Calculated properties

formula; symmetry; system; method; remark; result; measured
c-BAs; -; -; r²SCAN; -; "electronic permittivity 9.32; ionic permittivity 0.05; refractive index 3.05; birefringence 0.000; reflectance below the gap 0.257; electronic polarisability 4.80 Å³ per formula unit"; refractive index 3.02 (single crystal, at 778 nm, Brewster angle)
tungsten cobalt germanide (WCo3Ge4); R3, #146; -; r²SCAN; -; "shear modulus 64 GPa; Young's modulus 171 GPa"; -
TiCuGe; Pnma; (112) surface; r²SCAN; -; surface energy 1.67 J/m2; -
Sc-Pd-Al compound Sc3Pd12Al; P4/mmm, #123; -; r²SCAN; -; "shear modulus 56.8 GPa; Young's modulus 153 GPa; Poisson ratio 0.34; density 9.70 g/cm³; hydrostatic bulk modulus 164 GPa; universal anisotropy index 1.6"; -
bismuth palladium oxide (Bi4PdO7); C2/m, #12; -; r²SCAN; -; "energy above hull 100 meV/atom; cohesive energy 3.84 eV/atom; density 9.89 g/cm³; formation energy with spin-orbit coupling -0.917 eV/atom"; -
γ-AgI(110) on cubic MgSe2(110), fit 2; -; -; r2SCAN+rVV10; -; "work of separation 0.795 J/m²; shortest distance across 2.62 Å; interface dipole 0.301 eV"; -
NaTa3O8; Ibam; N on O's site, site 16k at 0.19 0.36 0.3; r2SCAN with HSE06 band edges; further charges may be stable; "zero phonon line (electron capture at charge 0) 2.52 eV; relaxation energy (electron capture at charge 0) 1.14 eV; mean phonon energy (electron capture at charge 0) 51 meV; lower bound on the Huang Rhys factor (electron capture at charge 0) 22.4; classical barrier to nonradiative capture (electron capture at charge 0) 0.42 eV; emission peak if radiative (electron capture at charge 0) 1.38 eV"; -
thallium plutonium hafnium sulfide (Tl3Pu3HfS8); R-3m, #166; -; r2SCAN+rVV10; -; volume 27.6 Å³/atom; -
InGaZnO4; P2/m; Sn on In's site next to a vacancy of In, an ordered alloy; r²SCAN; the host may rearrange around Sn_In–v_In(+1); transition level above valence band (+1/-1) -0.10 eV; -
a-Al0.87Mg0.13O1.435; -; -; r2SCAN+rVV10; a learned potential made the glass; "Cahill-Pohl minimum thermal conductivity at 300 K 1.4 W/(m K); Cahill-Pohl minimum thermal conductivity at high temperature 1.9 W/(m K); longitudinal speed of sound 8.01 km/s; transverse speed of sound 4.36 km/s"; -
chromium nickel phosphide (CrNiP); Pnma, #62; -; r²SCAN; -; "shear modulus 98.1 GPa; Young's modulus 247 GPa; Poisson ratio 0.26; density 6.62 g/cm³; hydrostatic bulk modulus 171 GPa; universal anisotropy index 0.10"; -
cubic CdTe(110) on half-Heusler YPtSb(110); -; -; r2SCAN+rVV10; -; "work of separation 1.33 J/m²; shortest distance across 2.79 Å; interface dipole 0.234 eV"; -
yttrium chromium titanium oxide (Y2CrTiO6); P21/c, #14; -; r2SCAN+U; -; "energy above hull 24 meV/atom; density 5.50 g/cm³"; -
monolayer PtSeTe stacked on monolayer WS2; -; -; r2SCAN+rVV10 with HSE06 band edges; this method failed a lab check: barrier for holes; hole barrier from the lower sheet into the upper -0.954 eV; -
hafnium titanium sulfide (Hf2TiS6); C2/m, #12; at 300 K; r2SCAN+rVV10; -; "lattice thermal conductivity 4.3 W/(m K); isotopically pure lattice thermal conductivity 4.3 W/(m K); lattice thermal conductivity in 100 nm grains 2.6 W/(m K); lattice thermal diffusivity 2.4 mm²/s; isochoric heat capacity 1.74 MJ/(m³ K); heat capacity weighted anharmonic linewidth percent of frequency 6.0"; -
K2MoF6; P-3m1; -; r2SCAN+U; the magnetic order is undecided; net moment 0.22 μB/atom; -
ScTiSbO6; P-31c, #163; point defect Va_Ti; HSE; -; "transition level above valence band (-1/-2) 1.64 eV; transition level below conduction band (-1/-2) 2.80 eV; transition level above valence band (-2/-4) 2.16 eV; transition level below conduction band (-2/-4) 2.28 eV"; -
PtAgF6; P-31c; -; MS-B86bl; -; density of states within about 0.4 eV of the Fermi level 0.729 states/eV per atom; -
V2CSe2; P-3m1, #164; -; r2SCAN+rVV10; -; volume 14.9 Å³/atom; -
C15H12ClN3O5; P21, #4; -; r2SCAN+rVV10; -; "mean Bader charge (C) 0.30 e; mean Bader charge (H) 0.17 e; mean Bader charge (O) -0.94 e; mean Bader charge (N) -0.50 e; mean Bader charge (Cl) -0.25 e"; -
CO2; Pa-3, #205; -1.5% uniaxial strain along [110]; DSH; -; calculated band gap 12.28 eV; -
BaSi7P10; P1, #1; hole-type charge carriers; r2SCAN+SOC; The undoped crystal's own electrons and holes change the coefficient by 10 μV/K or more up to 10¹⁸ per cm³ at 900 K, and the second set's often at heavier doping and lower temperature too. Those values hang on the gap, and on giving electrons and holes the same relaxation time. r2SCAN usually makes a gap too narrow. HSE06 gives these bands a gap of 1.38 eV; "Seebeck coefficient at 300 K (doping 1e+18 per cm³) 596 μV/K; Seebeck coefficient at 300 K (doping 1e+19 per cm³) 399 μV/K; Seebeck coefficient at 300 K (doping 1e+20 per cm³) 208 μV/K; Seebeck coefficient at 300 K (doping 1e+21 per cm³) 49 μV/K"; -
Ta-W-Mo compound Ta5W5Mo2; C2/m, #12; -; r²SCAN; -; "states at the Fermi level per eV per atom of its element (Ta 5d) 0.51; states at the Fermi level per eV per atom of its element (W 5d) 0.33; states at the Fermi level per eV per atom of its element (Mo 4d) 0.34"; -
Na2Ca2(CO3)3; Amm2; electrons; HSE06+SOC; -; "Seebeck coefficient at 600 K (doping 1e+18 per cm³) -543 μV/K; Seebeck coefficient at 600 K (doping 1e+19 per cm³) -346 μV/K; Seebeck coefficient at 600 K (doping 1e+20 per cm³) -162 μV/K; Seebeck coefficient at 600 K (doping 1e+21 per cm³) -42 μV/K"; -